DFT results

At the DFT (r2SCAN) level, orthorhombic Pu2PdNaS4 (Cmcm) shows a band centre from the Fermi level (filled shells, S 3p) of -3.33 eV. According to hybrid DFT (HSE06), Bi on Si's site next to Zn on Si's site in diamond cubic Si (Fd-3m) has a binding energy (positive if they attract) (Bi_Si(+1) + Zn_Si(-1) → Bi_Si–Zn_Si(0)) of 0.98 eV and a binding energy (positive if they attract) (Bi_Si(+1) + Zn_Si(-2) → Bi_Si–Zn_Si(-1)) of 1.32 eV. According to DFT (r2SCAN), orthorhombic PtRhCa (Imma) has an interband ε2 (3 eV) of 9.1 and an interband ε2 (5 eV) of 5.3. According to r2SCAN+U, PtCrSbO6 (P42nm) has an electron mass (in the ab plane) of 0.83 m_e and an electron mass (along c) of 9.1 m_e. According to DFT (r2SCAN), tetragonal InPt6Cr (P4/mmm) has a magnetic moment of 0.4 μB/atom. At the hybrid DFT (HSE06) level, triclinic Ta7IrSr12O32 (P1) shows a computed band gap with spin-orbit coupling of 2.11 eV and an energy above competing phases of 64 meV/atom. According to r2SCAN shifted to the HSE06 gap, orthorhombic La4O4Te3 (Amm2) has a refractive index at long wavelengths of 3.15, an electronic permittivity of 9.95, a birefringence at long wavelengths of 1.778, a birefringence at 589 nm of 0.214, an onset of direct absorption at 1 per μm of 1.54 eV and a computed onset above band gap of 0.07 eV. At the DFT (r2SCAN) level, orthorhombic GaFe5 (Cmmm) shows a largest atomic moment of 2.82 μB, a magnetisation of 2.11 T, a size of the spin polarisation at Fermi level of 34 % and a lead of parallel spins over the best other order of 82 meV per magnetic atom. At the DFT (r2SCAN) level, monoclinic Pd2CoTe4 (C2/m) shows a plasma frequency of 3.43 eV, a rms Fermi velocity of 4.24 ×10⁵ m/s, a resistivity times mean free path of 19.1 ×10⁻¹⁶ Ω m², a lowest plasma frequency of 2.94 eV, a highest plasma frequency of 4.01 eV and a resistivity times mean free path along best axis of 14.3 ×10⁻¹⁶ Ω m². At the DFT (r2SCAN) level, orthorhombic In8Mg3Sr3 (Immm) shows an elastic constant (C11) of 77.7 GPa, an elastic constant (C12) of 36.2 GPa, an elastic constant (C13) of 21.1 GPa, an elastic constant (C22) of 62.6 GPa, an elastic constant (C23) of 25.7 GPa and an elastic constant (C33) of 66.6 GPa. At the DFT (r2SCAN) level, tetragonal CuNpPO (P4/nmm) shows a density of 9.73 g/cm³. At the r2SCAN+rVV10 level, zinc orthosilicate-II shows an electrons' distance to the next band at their edge of 3.95 eV, a holes' least distance to the next band, among the states near their edge of 0.03 eV, a hole mass in the lightest direction of 4.14 mₑ, a hole mass in the heaviest direction of 8.62 mₑ, a distance from the holes' edge to the other spin's of 0.00 eV and a holes' distance to the next band at their edge of 0.15 eV. According to DFT (r2SCAN), tetragonal ZnAu2Ag (P4/mmm) has an elastic constant (C11) of 145 GPa, an elastic constant (C12) of 116 GPa, an elastic constant (C13) of 126 GPa, an elastic constant (C33) of 139 GPa, an elastic constant (C44) of 49.2 GPa and an elastic constant (C66) of 30.4 GPa. According to mBEEF, cubic boron monosulfide (Fm-3m) (remark: doubtful: it includes the strain energy of another functional's geometry) has an energy relative to the R3m structure of 1427 meV/atom. According to PET-OMat-S (machine-learned potential), orthorhombic nickel monosilicide (Pmmn) has a volume of 12 Å³/atom. Measurements on NiSi (Pnma) find a volume of 12.15 Å³/atom (diffraction). At the r2SCAN+rVV10 with HSE06 band edges level, SiO2(001) [I-42d] with a Nb5Se4(110) [I4/m] overlayer (remark: this method failed a lab check: a barrier's change between two metals on one substrate) shows an electron barrier of 2.48 eV and a hole barrier of 5.34 eV. According to rVV10, monoclinic PdPtTe3Se (Cm) has a density of states within about 0.4 eV of the Fermi level of 0.471 states/eV per atom. According to r2SCAN with spin–orbit coupling, tetragonal SnZn2SiAs4 (I-42m) (remark: The undoped crystal's own electrons and holes change the coefficient by 10 μV/K or more up to 10¹⁹ per cm³ at 600 K and up to 10¹⁹ at 900 K, and the second set's often at heavier doping and lower temperature too. Those values, of which some even have their sign reversed, hang on the gap, and on giving electrons and holes the same relaxation time. r2SCAN usually makes a gap too narrow. HSE06 gives these bands a gap of 0.69 eV) has a undoped carriers of each sign (300 K) of 1.3e+16 per cm³, a undoped carriers of each sign (600 K) of 9.3e+17 per cm³ and a undoped carriers of each sign (900 K) of 5.6e+18 per cm³. At the SevenNet-0 (machine-learned potential) level, the neutral zinc vacancy (V_Zn) (site 3 of 3) in rhombohedral Zn3Cd5SSe7 (R3m) (48-atom supercell, elemental reference states) shows a formation energy of 2.8 eV. According to r2SCAN+rVV10, La5As4Te (Immm) has a states at the Fermi level per eV per atom of its element (La 5d) of 0.36, a states at the Fermi level per eV per atom of its element (La 4f) of 0.043, a states at the Fermi level per eV per atom of its element (As 4s) of 0.001, a states at the Fermi level per eV per atom of its element (As 4p) of 0.055, a states at the Fermi level per eV per atom of its element (Te 5s) of 0.001 and a states at the Fermi level per eV per atom of its element (Te 5p) of 0.036. At the DFT (r2SCAN) level, CaMnRhSi2 (I-4m2) shows a nearest neighbours (Mn–Si) of 2.41 Å, a nearest neighbours (Rh–Si) of 2.41 Å and a nearest neighbours (Ca–Si) of 3.10 Å. At the the Boltzmann equation for a metal (on r2SCAN's electron-phonon coupling, with PBEsol's spin-orbit correction) level, hexagonal AlTaMg2B8 (P6/mmm) (spin-orbit: if heavy) shows a phonon-limited resistivity at 300 K of 10.88 μΩ cm, a phonon-limited resistivity at 300 K along the best direction in r2SCAN, with any correction for spin-orbit coupling of 8.16 μΩ cm, a ratio of the highest to the lowest resistivity by direction in r2SCAN, with any correction for spin-orbit coupling of 4.02, a mean free path of electrons at 300 K in r2SCAN, with any correction for spin-orbit coupling of 18.5 nm, a Drude lifetime of the electrons at 300 K in r2SCAN, with any correction for spin-orbit coupling of 17.7 fs and a resistivity at 300 K of a square wire 8 nm wide in r2SCAN, with any correction for spin-orbit coupling of 18.8 μΩ cm. At the DFT (r2SCAN) level, TaNiPd6 (I4/mmm) (remark: metallic, and in good metals electrons carry most of the heat) shows a bulk over shear modulus of 2.54, a longitudinal sound speed of 4.93 km/s, a transverse sound speed of 2.51 km/s, a mean sound speed of 2.81 km/s, a Debye temperature of 342 K and a minimum lattice thermal conductivity of 0.93 W/(m K). According to DFT (r2SCAN), orthorhombic CuSc3N (Cmcm) has a shear modulus of 52.2 GPa, a Young's modulus of 135 GPa, a Poisson ratio of 0.29, a density of 4.32 g/cm³, a hydrostatic bulk modulus of 108 GPa and a universal anisotropy index of 0.26. At the r2SCAN+rVV10 level, amorphous 14.7Na2O–16.2K2O–18.4BaO–50.7P2O5 (mol%) (remark: a learned potential made the glass) shows a mean Born charge (Ba) of 2.64 e, a mean Born charge (K) of 1.21 e, a mean Born charge (Na) of 1.12 e, a mean Born charge (O) of -1.49 e and a mean Born charge (P) of 3.25 e. At the DFT (r2SCAN) level, LaAu2Al3 (C2/m) shows a formation energy of -0.7 eV/atom. According to r2SCAN+rVV10, a film of AlTi4N3(0001) [P63/mmc] on YScO3(100) [Pnma] (remark: this method failed a lab check: work of separation) has a work of separation of 2.40 J/m². According to DFT (r2SCAN), antiperovskite Ca3BiN (Pm-3m) has a density of 4.89 g/cm³, an energy above competing phases of -124 meV/atom and a cohesive energy of 3.88 eV/atom. According to hybrid DFT (HSE06), NaCl-type samarium monobismuthide has a undoped carriers of each sign (300 K) of 4e+20 per cm³, a undoped carriers of each sign (600 K) of 4.1e+20 per cm³ and a undoped carriers of each sign (900 K) of 4.3e+20 per cm³. At the GFN1-xTB (tight binding) level, tetragonal Ag4Cl2IBr (I-4) shows an electron effective mass of 0.69 m_e. According to hybrid DFT (HSE06), a (110) film of HgZnS2 (about 8 Å thick (on the ordered crystal's own axes)) has an electron affinity of 4.0 eV. According to hybrid DFT (HSE06), triclinic SnPbTl2F6 (P1) has a computed band gap of 3.8 eV.